Task: estimate the PBEsol result for LaCoIr (Imma, #74).
Answer: cell volume per atom 17.0 Å3/atom

Q: What does GFN1-xTB (tight binding) give for Ge$_3$Si$_2$C (Cm, #8) (at 3 GPa)?
A: The cell volume per atom is 18.3 Å3/atom.

Q: What does PET-OMAD-S+D3(BJ) (machine-learned potential) give for mercury(II) fluoride (Pnma, #62) (+2% uniaxial strain along [100])?
A: The cell volume per atom is 12.7 Å3/atom.
Experiment gives unstrained HgF2 (Fm-3m) a volume of 14.17 Å³/atom (diffraction).

Task: estimate the SCAN result for Na2BaSrSb2 (P-4m2).
Answer: cell volume per atom 38.9 Å3/atom

Task: estimate the PBEsol result for Y$_2$NiAg (Amm2, #38).
Answer: cell volume per atom 21.6 Å3/atom

Q: What does r2SCAN give for Zn$_4$BeS$_5$ (I$\bar{4}$, #82)?
A: The cell volume per atom is 18.4 Å3/atom.

Q: What does r²SCAN+rVV10 give for SrAs2O4 (C2)?
A: The cell volume per atom is 17.6 Å3/atom.

Task: estimate the SevenNet-0+D3(BJ) (machine-learned potential) result for ZnGa2S4 (P-3m1).
Answer: cell volume per atom 20.0 Å3/atom

Q: What does PET-MAD-S 1.6 (machine-learned potential) give for CdZnSeTe (R3m)?
A: The cell volume per atom is 28.7 Å3/atom.

Task: estimate the r²SCAN+rVV10 result for MnSnS$_2$ (Pmn2$_1$, #31).
Answer: cell volume per atom 22.9 Å3/atom

Task: estimate the WC result for YAg$_2$Zn$_2$ (I4/mmm, #139) (+2.4% biaxial strain in the (110) plane).
Answer: cell volume per atom 19.3 Å3/atom

Q: What does PBEsol, at 300 K with vibrations, on the crystal relaxed again in that give for V6O13 (C2/m)?
A: The cell volume per atom is 11.3 Å3/atom.
Experiment gives it a volume of 11.49 Å³/atom (diffraction).